Experiment gives EuFe2P2 (I4/mmm, polycrystal, 295 K) a resistivity of 150 μΩ cm.